DFT results

crystal, symmetry, case, method, remark, mean atomic volume [Å³/atom], experimental value
BaScP, P4/nmm, -, r2SCAN+rVV10, -, 31.2, -
SO3, No. 62, -, r2SCAN meta-GGA, -, 11.5, SO3 (Pna21): volume 14.49 Å³/atom (diffraction)
Hf4RhCd, P4/mmm, -, rev-vdW-DF2, -, 20.3, -
Zn4Se5, No. 5, -, r2SCAN+rVV10, -, 23.1, -
Nb2S5, No. 43, -, DFT (PBEsol), doubtful, 27.9, -
Zr2RhP, No. 38, -, PET-OMat-S (machine-learned potential), -, 17.9, -
SrIr2In2, I4/mmm, -, r2SCAN meta-GGA, -, 22.5, -
V2SiSe5, No. 2, -, r2SCAN+rVV10, -, 23.0, -
V3Mo, No. 225, -, r2SCAN-L, -, 13.9, -
CdTi, No. 187, -, r2SCAN meta-GGA, -, 19.1, CdTi (P4/nmm): volume 18.88 Å³/atom (diffraction)
BiRhCl6, No. 5, -, rVV10, -, 26.8, -
ordered Sb2Se0.5Te2.5, No. 44, -, r2SCAN meta-GGA, -, 30.9, -
Pb3Bi2Te6, R-3m, -, GFN1-xTB (tight binding), -, 30.3, -
RbAlF4, No. 123, -, r2SCAN meta-GGA, -, 14.0, volume 14.07 Å³/atom (diffraction)
GeSe2, No. 43, -, r2SCAN+rVV10, -, 29.2, -
Ta3Pt4C, P-1, -, r2SCAN meta-GGA, -, 14.9, -
ZrMo2O5, No. 59, -, r2SCAN meta-GGA, -, 11.6, -
Rb2K2AuBr2Cl, No. 10, -, HSE06 hybrid DFT, -, 39.2, -
C20H17N3O3, No. 1, at 1.5 GPa, r2SCAN+D3(BJ), -, 8.6, "C20H17N3O3 (P1) at ambient pressure: volume 10.45 Å³/atom (293 K, diffraction)"
MnPt3, No. 139, -, r2SCAN meta-GGA, -, 15.0, MnPt3 (Pm-3m): volume 14.80 Å³/atom (diffraction)
HfSBr, No. 160, -, r2SCAN+rVV10, -, 23.2, -
Ca3Au2C16, No. 191, -, r2SCAN meta-GGA, -, 12.6, -
Sr3Al2F12, No. 230, -, r2SCAN meta-GGA, -, 14.5, -
YIrInGa4, No. 123, -, DFT (PBEsol), -, 18.6, -